Computed values

When MoAs in P-6m2 is calculated with MS2, the D(E) averaged from about 0.2 eV below to about 0.2 eV above EF is 0.437 states/eV per atom and the ⟨vF⟩ is 5.540 10⁵ m/s.
When Y2BiO2 in I4/mmm, no. 139 (+1.5% [100] uniaxial strain) is calculated with PBEsol, the D(E) averaged from about 0.2 eV below to about 0.2 eV above EF is 0.121 states/eV per atom and the σ (uniaxial, tension positive) is 1.094 GPa.
We ran HSEsol on Ir (-1.6% (111) biaxial strain) and found that its D(E) averaged from about 0.2 eV below to about 0.2 eV above EF is 0.690 states/eV per atom and its ⟨vF⟩ is 9.817 10⁵ m/s.
We ran PBEsol on hcp Al and found that its D(E) averaged from about 0.2 eV below to about 0.2 eV above EF is 0.411 states/eV per atom, its ⟨vF⟩ is 15.07 10⁵ m/s, its direction-averaged Drude plasma frequency is 12.77 eV, its unscreened plasma energy in the basal plane is 12.53 eV, its Drude plasma frequency for light polarized along c is 13.24 eV and its direction-averaged ρλ is 4.764 10⁻¹⁶ Ω m². Experiment gives Al (Fm-3m) a plasma energy of 12.5 eV (Drude fit to optical data) and a product of resistivity and mean free path of 7.6 10⁻¹⁶ Ω m² (single crystal, by Fuchs' model, residual resistivity against thickness). Experiment gives Al (fcc, Fm-3m) a plasma energy of 14.75 eV (optical).
We ran LDA on Zr2Zn3Al3 in Pmmm, no. 47 (+1.5% (100) biaxial strain, out-of-plane dimension fixed) and found that its D(E) averaged from about 0.2 eV below to about 0.2 eV above EF is 0.305 states/eV per atom.
We ran PBEsol on Nb2MoRu in Fm-3m, no. 225 and found that its D(E) averaged from about 0.2 eV below to about 0.2 eV above EF is 0.540 states/eV per atom, its ⟨vF⟩ is 3.588 10⁵ m/s, its direction-averaged Drude plasma frequency is 4.739 eV and its direction-averaged ρλ is 13.24 10⁻¹⁶ Ω m².
When Mo4Ir2PtAg in Pmm2, no. 25 (+1.5% (001) biaxial strain) is calculated with PBEsol, the D(E) averaged from about 0.2 eV below to about 0.2 eV above EF is 0.585 states/eV per atom, the strain energy per atom is 11.83 meV/atom and the mean biaxial stress (tension positive) is 8.467 GPa.
We ran AM05 on Ca4AgPd3Zn2 in C2, no. 5 and found that its D(E) averaged from about 0.2 eV below to about 0.2 eV above EF is 0.442 states/eV per atom.